Within r2SCAN+rVV10, glassy HfSiMgOx (Hf:Si:Mg = 57:35:8) (remark: a learned potential made the glass) is found to have a mean Born charge (Hf) of 4.71 e, a mean Born charge (Mg) of 2.15 e, a mean Born charge (O) of -2.12 e and a mean Born charge (Si) of 3.46 e.
Ru2OF5 [P3121] was studied in r²SCAN, where its volume equals 12.1 Å³ per atom.
ScTa4Mn5 [No. 123] was studied in r²SCAN, where its colour CIELAB (L*) equals 78, its colour CIELAB (a*) equals 2, its colour CIELAB (b*) equals 0.00 and its colour CIELAB (C*) equals 2.
Mg3NiCu2 [No. 65] was studied in r²SCAN, where its shear modulus equals 36.3 GPa, its Young's modulus equals 95.0 GPa, its Poisson ratio equals 0.31, its density equals 4.88 g/cm³, its hydrostatic bulk modulus equals 83.2 GPa and its universal anisotropy index equals 4.4.
Au2(SeO3)2(SeO4) [No. 36] was studied in r2SCAN+D4, where its density equals 5.95 g/cm³ and its energy above competing phases equals 7 meV/atom.
L12 CrPt3 (+0.75% biaxial strain in the (110) plane) was studied in HSE06, where its density of states within about 0.2 eV of the Fermi level equals 0.696 states/eV per atom, its spin polarisation near the Fermi level equals 15.92 %, its largest spin moment on one atom equals 3.367 μB, its energy relative to the unstrained cell equals -21.86 meV/atom and its mean in-plane stress, positive in tension equals 1.999 GPa. Experimentally, unstrained CrPt3 (Pm-3m) has an ordered moment of 2.88 μB (for Cr, polarized neutron diffraction).
Within r²SCAN, W2SiP [No. 99] is found to have a states at Fermi level with spin-orbit coupling of 0.28 per eV per atom and a cohesive energy with spin-orbit coupling of 6.04 eV/atom.
Within r2SCAN+rVV10, anti-Th3P4-type La4Sb3 is found to have an elastic constant (C11) of 114 GPa, an elastic constant (C12) of 32.9 GPa and an elastic constant (C44) of 24.4 GPa.
Within r²SCAN, the (001) surface of GdTaO4 [P2/c] (ending in O over O and GdTa, from the bulk band edges) is found to have a surface ionization energy of 7.79 eV.
MnCo5Ga4 [No. 166] was studied in r²SCAN (remark: the magnetic order is undecided), where its largest atomic moment equals 3.28 μB, its magnetisation equals 0.00 T, its size of the spin polarisation at Fermi level equals 0.00 % and its lead of parallel spins over the best other order equals -1 meV per magnetic atom.
Within r²SCAN, Ba3Pd4Zn2 [C2/m] is found to have a unscreened plasma energy of free electrons of 3.08 eV, a least unscreened plasma energy over polarisations of 1.97 eV, a lowest plasmon of 6.13 eV, a plasmonic quality −ε1/ε2 at 633 nm of 0.08, a sunlight absorbed by an opaque piece of 49 % and a daylight through a 10 nm film of 38 %.
AgAu6Sn2 [No. 12] was studied in r²SCAN, where its absorption of a small sphere in water (400 to 700 nm) equals 17 μm²/μm³ and its absorption of a small sphere in water (700 to 1350 nm) equals 3.0 μm²/μm³.
A Sn–vacancy defect pair (Sn_Ga–V_In) in InGaZnO4 [No. 10] (an ordered alloy) was studied in HSE06 (remark: Sn_Ga–v_In(-2) can rearrange into a lower defect; Sn_Ga–v_In can rearrange into a lower defect), where its net spin moment (charge -2) equals 0 μB.
Within r2SCAN+rVV10, glassy SnInZnZrOx (Sn:In:Zn:Zr = 36:28:18:18) (remark: a learned potential made the glass) is found to have a density of 6.32 g/cm³.
Within r²SCAN, YNiSn2 [Pnma] is found to have a volume of 21.6 Å³ per atom.
LiAlSi7As2 [No. 156] (temperature: 300) was studied in Boltzmann equation in the hybrid HSE06, where its mean lattice thermal conductivity at 300 K by the Boltzmann equation in HSE06 equals 28.31 W/(m K), its lattice thermal conductivity in HSE06 at 300 K in the worst direction equals 4.30 W/(m K), its ratio of the lattice thermal conductivity in HSE06 at 300 K in the best direction to that in the worst equals 9.4, its mean width of the phonons, as a share of their frequency, in HSE06 at 300 K equals 0.5 % and its share of the lattice thermal conductivity that is tunnelling between modes at 300 K by the Boltzmann equation in HSE06 equals 0.47 %.